Computed values

With WC, we obtain for Pd3AgCu2 [P-3m1] a V/N of 14.0 Å³ per atom. With r²SCAN, we obtain for Ir4Mn [C2/m] (at 2 GPa) a V/N of 14.0 Å³ per atom. Calculations on α-BeCl2 [Ibam] with r2SCAN+D4 yield a V/N of 22.3 Å³ per atom. Experimentally, it has a volume of 22.58 Å³/atom (diffraction). With r²SCAN, we obtain for La2RuGa [P2_1/m] a V/N of 25.7 Å³ per atom. With HSE, we obtain for BaRh2Sb2 [I4/mmm] a V/N of 24.5 Å³ per atom. With GGA-PBEsol, we obtain for Sc2AlSi2 [P4/mbm] a V/N of 17.0 Å³ per atom. Calculations on Hf2Zr2N3 [R3m] (-1.6% [0001] uniaxial strain) with PET-MAD-S 1.6 (machine-learned potential) yield a V/N of 13.5 Å³ per atom. With r²SCAN, we obtain for PdCu14Zn [Amm2] a V/N of 11.8 Å³ per atom. Calculations on Sr2Au3Ga2 [Cmcm] with r²SCAN yield a V/N of 23.3 Å³ per atom. Calculations on MnTe2 [Cmce] (-0.8% (001) biaxial strain) with LDA yield a V/N of 22.9 Å³ per atom. Measurements on unstrained MnTe2 (Pa-3) find a volume of 27.89 Å³/atom (diffraction). Calculations on Mg2AgGa9 [P4/mmm] with r²SCAN yield a V/N of 17.7 Å³ per atom. With r2SCANh, we obtain for Na2Ti2Sb2O [I4/mmm] a V/N of 20.5 Å³ per atom. Measurements on it find a volume of 20.40 Å³/atom (diffraction). Calculations on Cs2PuBr6 [P-3m1] with HISS yield a V/N of 38.6 Å³ per atom. Calculations on Ba4HfTi3O12 [I4mm] with r²SCAN yield a V/N of 13.3 Å³ per atom. Calculations on Hg(NO3)(OH) [P2_1/c] with r2SCAN+rVV10 yield a V/N of 11.6 Å³ per atom. With r2SCAN+rVV10, we obtain for NiGa2S4 [C2/m] a V/N of 19.4 Å³ per atom. Calculations on NaInO2 [R-3m] with SevenNet-l3i5 (machine-learned potential) yield a V/N of 12.9 Å³ per atom. With GFN1-xTB (tight binding), we obtain for Pb3SnSeTe3 [P4/mmm] a V/N of 27.9 Å³ per atom. Calculations on Sc2TiInO6 [R3] with GGA-PBEsol yield a V/N of 11.6 Å³ per atom. With r²SCAN, we obtain for YbMgGe [Pnma] a V/N of 22.3 Å³ per atom. With LDA, we obtain for Mg2CdO3 [P-3m1] (-1.6% (10-10) biaxial strain) a V/N of 10.1 Å³ per atom. Calculations on ilmenite-type CaPbO3 with LDA yield a V/N of 13.8 Å³ per atom. Calculations on Ba4P2O [I4mm] with r2SCAN+rVV10 yield a V/N of 31.3 Å³ per atom. Calculations on gamma′-V2O5 with r²SCAN yield a V/N of 13.8 Å³ per atom. When V2O5 (Pmmn) is measured, the volume is 12.80 Å³/atom (292 K, diffraction).